DFT results

formula & symmetry & case & method & remark & result & measured \\
\hline
OsSbTe & P21/c & - & DFT-r2SCAN & without LO-TO splitting & highest zone-center phonon frequency 235 cm⁻¹ & - \\
Nb$_5$B$_2$Sb & No. 140 & - & DFT-r2SCAN & - & states at the Fermi level 0.28 per eV per atom & - \\
K$_3$BAs$_2$ & No. 15 & - & DFT-r2SCAN & - & density 2.477 g/cm³; mean distance to the nearest neighbour 2.517 Å; lattice constant a 9.587 Å; lattice constant b 9.071 Å; lattice constant c 9.219 Å; β of the conventional cell 111.6 ° & density 2.468 g/cm³ (monoclinic, calculated from X-ray cell) \\
D022 Pd$_3$In & - & +3% [100] uniaxial strain & DFT (LDA) & - & density of states within about 0.2 eV of the Fermi level 0.406 states/eV per atom; mean Fermi velocity 6.340 10⁵ m/s & - \\
Fe$_4$Pd$_5$ & No. 139 & - & DFT-r2SCAN & - & site moments (Fe) 3.29 μB & - \\
CuPt-ordered Ga2PAs & R3m & - & DFT-PBEsol & - & computed band gap 0.94 eV & Ga2PAs (alloy, F-43m): band gap 2.0 eV (300 K) \\
Na$_4$Pu$_3$ZrS$_8$ & No. 166 & - & DFT-r2SCAN & - & net magnetic moment 1.00 μB per atom & - \\
amorphous Si:H (92 at.% Si and 8 at.% H, 2.391 g/cm3) & - & - & r²SCAN+rVV10 & a learned potential made the glass & harmonic heat capacity (100 K) 0.296 J/(g K); harmonic heat capacity (150 K) 0.458 J/(g K); harmonic heat capacity (200 K) 0.584 J/(g K); harmonic heat capacity (250 K) 0.674 J/(g K); harmonic heat capacity (300 K) 0.737 J/(g K); harmonic heat capacity (400 K) 0.813 J/(g K) & - \\
ScGa2Al6 & C2/m & - & DFT-r2SCAN & - & colour CIELAB (L*) 90; colour CIELAB (a*) 0.00; colour CIELAB (b*) -1; colour CIELAB (C*) 1 & - \\
Sr3ScHf2As6 & C2/m & - & r²SCAN+rVV10 & - & computed band gap 0.00 eV & - \\
ScAlCO & P63mc & Zr on Sc's site & r²SCAN with HSE06 band edges & further charges may be stable & transition level above valence band (+1/0) 1.81 eV; transition level below conduction band (+1/0) 0.36 eV & - \\
CaGa$_2$Bi & No. 123 & - & DFT-r2SCAN & - & volume 24.2 Å³ per atom & - \\
Sc2SiO5 & I41/amd & holes & HSE06 with spin–orbit coupling & - & Seebeck coefficient at 600 K (doping 1e+18 per cm³) 799 μV/K; Seebeck coefficient at 600 K (doping 1e+19 per cm³) 600 μV/K; Seebeck coefficient at 600 K (doping 1e+20 per cm³) 403 μV/K; Seebeck coefficient at 600 K (doping 1e+21 per cm³) 212 μV/K & - \\
RbTlBeF$_4$ & No. 11 & - & DFT-r2SCAN & - & formation energy -2.95 eV per atom & - \\
KCaCuCl$_4$ & No. 11 & - & r²SCAN with spin–orbit coupling & - & r2SCAN gap with the coupling 3.21 eV & - \\
Ba$_3$Mg$_2$Cu$_2$P$_4$ & No. 164 & - & r²SCAN with spin–orbit coupling & The undoped crystal's own electrons and holes change the coefficient by 10 μV/K or more up to 10¹⁸ per cm³ at 300 K, up to 10¹⁹ at 600 K and up to 10²⁰ at 900 K, and the second set's often at heavier doping and lower temperature too. Those values hang on the gap, and on giving electrons and holes the same relaxation time. r2SCAN usually makes a gap too narrow. HSE06 gives these bands a gap of 0.72 eV & undoped conductivity over relaxation time (300 K) 0.025 ×10¹⁸ per Ω m s; undoped conductivity over relaxation time (600 K) 0.69 ×10¹⁸ per Ω m s; undoped conductivity over relaxation time (900 K) 2.5 ×10¹⁸ per Ω m s & - \\
CaMgIn2 & P4/mmm & - & DFT-r2SCAN & - & unscreened plasma energy of free electrons 6.79 eV; least unscreened plasma energy over polarisations 6.60 eV; lowest plasmon 11.47 eV; plasmonic quality −ε1/ε2 at 633 nm 1.3; sunlight absorbed by an opaque piece 23 %; daylight through a 10 nm film 26 % & - \\
VS (vanadium monosulfide) & No. 62 & - & CHGNet 0.3.0 (machine-learned potential) & - & volume 13.5 Å³ per atom & volume 14.11 Å³/atom (diffraction) \\
MoRh$_6$Ga & No. 123 & - & DFT-HSE06 & - & volume 13.7 Å³ per atom & - \\
YScO$_3$ (yttrium scandate) & No. 73 & substitutional Cl on the O site, 16f (0.12, 0.11, 0.16), growth conditions giving the lowest defect formation energy & r²SCAN with HSE06 band edges & - & formation energy with Fermi level at valence band top (charge +1) -2.79 eV; formation energy with Fermi level at valence band top (charge -1) 7.09 eV & - \\
a-BeSiO$_3$/SiGe heterojunction & - & - & dielectric-dependent PBE0 & a learned potential made the glass; this method failed its lab check & computed insulator gap 8.983 eV & - \\
Ni$_2$CoSe$_4$ & No. 2 & - & DFT-r2SCAN & - & mean Bader basin volume (Ni) 11.3 Å³; mean Bader basin volume (Co) 10.7 Å³; mean Bader basin volume (Se) 21.2 Å³ & - \\
ordered Sr$_{1.5}$Ca$_{0.5}$Zn & No. 99 & - & DFT-r2SCAN & - & cohesive energy 1.87 eV/atom; density 3.39 g/cm³ & - \\
Y$_6$Ge$_3$TeS$_2$ & No. 12 & - & r²SCAN+rVV10 & - & colour CIELAB (L*) 65; colour CIELAB (a*) 2; colour CIELAB (b*) 1; colour CIELAB (C*) 3 & - \\
CoBe$_2$ & No. 189 & (21-30) facet & DFT-r2SCAN & perhaps lowered by a distortion & surface energy 2.22 J/m² & - \\
alpha-dibismuth trimolybdenum dodecaoxide & - & CB electrons & r²SCAN with spin–orbit coupling & - & Seebeck coefficient at 300 K (doping 1e+18 per cm³) -632 μV/K; Seebeck coefficient at 300 K (doping 1e+19 per cm³) -435 μV/K; Seebeck coefficient at 300 K (doping 1e+20 per cm³) -242 μV/K; Seebeck coefficient at 300 K (doping 1e+21 per cm³) -78 μV/K & - \\
MnTeO2 & R-3m & - & r²SCAN+U & - & states at Fermi level with spin-orbit coupling 0.28 per eV per atom & - \\
Rb$_2$BeF$_4$ (rubidium tetrafluoroberyllate) & No. 62 & - & DFT-r2SCAN & - & shear modulus 16.9 GPa; Young's modulus 43.2 GPa; Poisson ratio 0.28; density 3.73 g/cm³; hydrostatic bulk modulus 32.4 GPa; universal anisotropy index 0.05 & - \\
MgGaF$_5$ & No. 20 & - & DFT-r2SCAN & - & volume 11.0 Å³ per atom & - \\
SrWN$_3$ & No. 1 & - & the study of doping limits (r²SCAN+rVV10, against HSE06's band edges) & - & n-type doping limit below the conduction-band bottom -0.53 eV; p-type doping limit above the valence-band top 1.40 eV & - \\
RbAgSn$_2$Br$_6$ & No. 146 & - & r²SCAN+rVV10 shifted to the HSE06 gap & - & computed onset above band gap 0.13 eV; onset of direct absorption at 10 per μm 3.07 eV; direct absorption at 589 nm 0.00 per μm; efficiency of an ideal solar cell 0.5 μm thick by direct absorption 8.7 % & - \\
ZnWN$_2$ & No. 194 & W self-interstitial, atomic chemical potentials pinned by the products of host decomposition & r²SCAN with HSE06 band edges & further charges may be stable & formation energy with Fermi level at valence band top (charge +2) 8.20 eV; formation energy with Fermi level at valence band top (charge +1) 8.75 eV; formation energy with Fermi level at valence band top (charge 0) 9.55 eV & - \\